lead manganese oxide (Pb2Mn3O8) in C2/m, monoclinic by r2SCAN+U+rVV10 -> E_hull 0.0 meV/atom, D_calc 6.96 g/cm³, DFT+SOC formation energy -1.679 eV per atom
GaCsGeSe3 in Cmcm, orthorhombic by r2SCAN+rVV10 -> Ga NQCC (absolute value) 28.2 MHz, frequency of the uppermost Ga NQR line 14.3 MHz, EFG Vzz (Ge) 1.04 ×10²¹ V/m², asymmetry parameter of the electric field gradient at Ge 0.64, Ge NQCC (absolute value) 4.94 MHz, frequency of the uppermost Ge NQR line 0.795 MHz
LiHAt in C2/m, monoclinic by r2SCAN+rVV10 -> in-plane electron mass 0.38 m_e, density of states effective mass for electrons 0.88 m_e, effective density of states in the conduction band at room temperature 2.1e+19 cm⁻³, energy offset of the second conduction band from the first 0.58 eV, hole mass 2.8 m_e, hole effective mass parallel to the layers 2.0 m_e
niobium zinc nitride (Nb6Zn6N) in Fd-3m, cubic by DFT (r2SCAN) -> EFG Vzz (Nb) 2.13 ×10²¹ V/m², asymmetry parameter of the electric field gradient at Nb 0.23, Nb NQCC (absolute value) 16.5 MHz, frequency of the uppermost Nb NQR line 2.74 MHz, EFG Vzz (N) 0.00 ×10²¹ V/m²
pyrochlore Hf2La2O7 in Fd-3m, cubic, substitutional Nb impurity at the Hf site by hybrid DFT (HSE06) -> (+/0) CTL above the VBM 4.06 eV, (+/0) CTL below the CBM 1.92 eV, (2-/3-) CTL above the VBM 5.33 eV
C19H17N in P21 by r2SCAN+rVV10 -> compression modulus 10 GPa
platinum rhodium oxide (PtRhO4) in P2/m, monoclinic by DFT (r2SCAN) -> Curie temperature 106 K, magnetic transition temperature from mean-field theory (MFT) 192 K, Weiss constant θ 192 K, bandwidth of the spin-wave dispersion 210 meV
non-crystalline As–Sb–Te–Se (10 at.% As, 20 at.% Sb, 17 at.% Te and 53 at.% Se) by r2SCAN+rVV10 (remark: a learned potential made the glass; this method failed its lab check; its conductivities tend to be low) -> kAF (T = 100 K) 0.141 W/(m K), kAF (T = 150 K) 0.148 W/(m K), kAF (T = 200 K) 0.151 W/(m K), kAF (T = 250 K) 0.152 W/(m K), kAF (T = 400 K) 0.154 W/(m K), kAF (T = 500 K) 0.154 W/(m K)
gudmundite (FeSbS) by PET-OMat-S (machine-learned potential) -> mean phonon thermal conductivity κph at a temperature of 300 K 15.67 W/(m K), lattice thermal conductivity (κxx + κyy + κzz)/3 at room temperature with one isotope per element 15.88 W/(m K)
AgIn6Ga3 intermetallic in P21/c, monoclinic by DFT (r2SCAN) -> EFG Vzz (Ag) 2.53 ×10²¹ V/m², asymmetry parameter of the electric field gradient at Ag 0.11
Co(0001)/ZrSiO4(100) (zircon type) by r2SCAN+rVV10 with HSE06 band edges -> n-type Schottky barrier 2.04 eV
rocksalt SnAs by DFT (r2SCAN) -> electron–phonon coupling constant λ 0.55, partial λ of the lowest three phonon branches relative to λ_tot 36 %, critical temperature for superconductivity 1.6 K, anisotropic Tc 1.6 K, superconducting transition temperature from the McMillan formula 1.8 K, Tc (Allen-Dynes) 1.8 K; vs measured: electron–phonon coupling constant = 0.7 (NaCl-type (rock salt), by McMillan's formula, heat capacity with McMillan formula), superconducting temperature = 3.65 K